Computed values

compound  space group  system  experiment  theory  V/N [Å^3/atom]
anti-CdCl2-type Cs2O  -  -  volume = 33.10 Å³/atom (diffraction)  r2SCAN+rVV10  31.9
D022 TiAl3  I4/mmm  +0.8% uniaxial strain along [001]  -  PET-MAD-S 1.6 (machine-learned potential)  15.7
double perovskite Ba2LuSbO6  -  -  -  HSE  14.6
Ge3Si3N8  P3  +1% biaxial strain in the (11-20) plane  -  PET-OMAD-S (machine-learned potential)  11.6
RbCuF4  P4/mbm  -  -  r²SCAN  14.4
Li3MgO(PO4)  Pna21  -  -  r²SCAN  10.2
YPtSi  Pnma  no spin  -  r²SCAN  18.6
Nb2BeGe  P21/m  -  -  r²SCAN  14.7
TaNb3P4  Pmm2  -  -  GGA-PBEsol  15.5
alpha-GaGeTe  -  -  -  r2SCAN+rVV10  27.7
Sc4Rh7Si6  Im-3m  -  -  GGA-PBE  15.3
LuFe2Co3  P6/mmm  -  -  r²SCAN  13.8